Simulation summary

At the Vashishta (force field) level, ZB InP (under uniaxial strain of +2% in the [111] direction) shows a lowest optical phonon frequency at Γ (imaginary shown as negative) of 308.8 cm^-1.

At the SevenNet-l3i5 (machine-learned potential) level, the titanium molybdenum nitride TiMoN2 (P-6m2) shows a lowest optical phonon frequency at Γ (imaginary shown as negative) of -127.7 cm^-1.

At the MACE-MPA-0 (machine-learned potential) level, the magnesium zinc cobalt oxide MgZn4CoO6 (P3m1) (remark: not the ground state) shows a lowest optical phonon frequency at Γ (imaginary shown as negative) of 52.52 cm^-1.

At the rigid-ion Morse (force field) level, the copper oxide Cu2O (Pn-3m) shows a lowest optical phonon frequency at Γ (imaginary shown as negative) of -32.34 cm^-1.

At the r2SCAN level, stishovite (SiO2) (P42/mnm) (+1.2% uniaxial strain along [110]) shows a lowest optical phonon frequency at Γ (imaginary shown as negative) of 234.0 cm^-1 and an average ε∞ of 3.262. Experimentally, unstrained SiO2 (amorphous) has an electronic permittivity of 2.13 (293 K, square of refractive index).

According to PBEsol, intermetallic Hf2Pd (I4/mmm) (+1% (001) biaxial strain, out-of-plane dimension fixed) has a lowest optical phonon frequency at Γ (imaginary shown as negative) of 110.7 cm^-1, a ρph(300 K) in the ab plane of 15.77 uOhm cm, a c-axis electron-phonon resistivity at 300 K of 18.03 uOhm cm, an electron-phonon coupling constant λ of 0.333 and an electronic mean free path at T = 300 K of 8.405 nm.

At the PET-MAD-S 1.6 (machine-learned potential) level, GaBP2 (R3m) shows a lowest optical phonon frequency at Γ (imaginary shown as negative) of 134.9 cm^-1.

According to PBEsol, B2NP (P-4m2) has a lowest optical phonon frequency at Γ (imaginary shown as negative) of 401.7 cm^-1.

According to r2SCAN, γ-TiAl (P4/mmm) (+1.5% biaxial strain in the (001) plane) has a lowest optical phonon frequency at Γ (imaginary shown as negative) of 279.1 cm^-1, a ρph(300 K) in the ab plane of 15.54 uOhm cm, a c-axis electron-phonon resistivity at 300 K of 26.64 uOhm cm, an electron-phonon coupling constant λ of 0.393 and an electronic mean free path at T = 300 K of 5.835 nm. When unstrained TiAl (phase not stated) is measured, the resistivity is 48.5 μΩ cm (fused sample).

According to LDA, intermetallic ScPd3 (Pm-3m) (in the unit cell of TiPd3) has a lowest optical phonon frequency at Γ (imaginary shown as negative) of 162.1 cm^-1.

At the PBEsol level, δ-TiH2 (Fm-3m) (P = 1.5 GPa) shows a lowest optical phonon frequency at Γ (imaginary shown as negative) of 1177 cm^-1.

At the PBE level, zinc-blende GaSb (under biaxial strain of -2% in the (001) plane) shows a lowest optical phonon frequency at Γ (imaginary shown as negative) of 217.9 cm^-1.

At the LDA level, hcp Mg (P63/mmc) shows a lowest optical phonon frequency at Γ (imaginary shown as negative) of 130.4 cm^-1.

At the PBEsol level, the ruthenium vanadium nitride RuVN2 (P-6m2) shows a lowest optical phonon frequency at Γ (imaginary shown as negative) of -165.7 cm^-1.

According to LDA, zinc-blende GaAs (F-43m) (-2.4% uniaxial strain along [110]) has a lowest optical phonon frequency at Γ (imaginary shown as negative) of 273.0 cm^-1.

At the PBEsol level, Heusler LiPd2Ge (Fm-3m) (under uniaxial strain of -2% in the [001] direction) shows a lowest optical phonon frequency at Γ (imaginary shown as negative) of 122.9 cm^-1.

At the PET-MAD-S 1.6 (machine-learned potential) level, Sr2AsBr (R-3m) shows a lowest optical phonon frequency at Γ (imaginary shown as negative) of 66.88 cm^-1, a κl,avg (300 K) of 1.437 W/m-K, a κL perpendicular to c at 300 K of 1.631 W/m-K, a c-axis lattice thermal conductivity at 300 K of 1.048 W/m-K and an average lattice thermal conductivity of the isotopically pure crystal at 300 K of 1.441 W/m-K.

According to r2SCAN, the niobium titanium nitride NbTi3N4 (P4/mmm) has a lowest optical phonon frequency at Γ (imaginary shown as negative) of 152.8 cm^-1.

At the PET-OMAD-S (machine-learned potential) level, intermetallic MoW2 (I4/mmm) shows a lowest optical phonon frequency at Γ (imaginary shown as negative) of 143.8 cm^-1.

At the PBEsol level, L10 NiCu shows a lowest optical phonon frequency at Γ (imaginary shown as negative) of 201.5 cm^-1, a ρph(300 K) in the ab plane of 3.882 uOhm cm, a c-axis electron-phonon resistivity at 300 K of 4.185 uOhm cm, an electron-phonon coupling constant λ of 0.122 and an electronic mean free path at T = 300 K of 19.45 nm.

At the PBE level, WC-type MoP shows a lowest optical phonon frequency at Γ (imaginary shown as negative) of 396.2 cm^-1.

At the PET-OMAD-S (machine-learned potential) level, Ga5AlN6 (Cm) shows a lowest optical phonon frequency at Γ (imaginary shown as negative) of 135.0 cm^-1.

According to PBEsol, ordered ZnS0.5Se0.5 (P-4m2) has a lowest optical phonon frequency at Γ (imaginary shown as negative) of 77.31 cm^-1, an average ε∞ of 6.755 and a direction-averaged n(0) of 2.599.

At the MACE-MPA-0 (machine-learned potential) level, Al3GaSe6 (R3) shows a lowest optical phonon frequency at Γ (imaginary shown as negative) of 64.12 cm^-1.

According to PBEsol, LiMgAs (F-43m) (at 20 GPa) has a lowest optical phonon frequency at Γ (imaginary shown as negative) of 354.9 cm^-1, a κl,avg (300 K) of 58.10 W/m-K and an average lattice thermal conductivity of the isotopically pure crystal at 300 K of 59.45 W/m-K.

At the r2SCAN level, HfTiGe2Si2 (F222) shows a lowest optical phonon frequency at Γ (imaginary shown as negative) of 120.2 cm^-1.

According to PBEsol, intermetallic LaAgAl2 (P4/nmm) has a lowest optical phonon frequency at Γ (imaginary shown as negative) of -47.43 cm^-1.

At the Stillinger-Weber (force field) level, Cd3Zn3TeS2Se3 (P31m) shows a lowest optical phonon frequency at Γ (imaginary shown as negative) of 80.01 cm^-1.

At the PBEsol level, GaBPSb (P3m1) shows a lowest optical phonon frequency at Γ (imaginary shown as negative) of 73.98 cm^-1.

According to PBEsol, β-LiAl (Fd-3m) (+2% biaxial strain in the (111) plane, other dimensions held) has a lowest optical phonon frequency at Γ (imaginary shown as negative) of 250.0 cm^-1.

According to PBEsol, marcasite-type FeSe2 (under uniaxial strain of -1% in the [001] direction) has a lowest optical phonon frequency at Γ (imaginary shown as negative) of 148.8 cm^-1, a κl,avg (300 K) of 31.04 W/m-K and an average lattice thermal conductivity of the isotopically pure crystal at 300 K of 36.92 W/m-K. As measured, unstrained FeSe2 (Pnnm) has a thermal conductivity of 7.96 W/(m K) (polycrystal, 99.7% dense, 300 K, less the electrons' part, laser flash).

At the PBEsol level, C (Fd-3m) (-2% biaxial strain in the (001) plane) shows a lowest optical phonon frequency at Γ (imaginary shown as negative) of 1342 cm^-1, an average ε∞ of 5.828, a κl,avg (300 K) of 2762 W/m-K, a κL perpendicular to c at 300 K of 2742 W/m-K, a c-axis lattice thermal conductivity at 300 K of 2801 W/m-K and an average lattice thermal conductivity of the isotopically pure crystal at 300 K of 3724 W/m-K. Experimentally, unstrained C (Fd-3m) has a thermal conductivity of 2200 W/(m K) (300 K). Experimentally, unstrained C (diamond, Fd-3m) has an electronic permittivity of 5.7 (from n squared), a thermal conductivity of 2000 W/(m K) (type I) and a thermal conductivity of 2000 W/(m K) (293 K).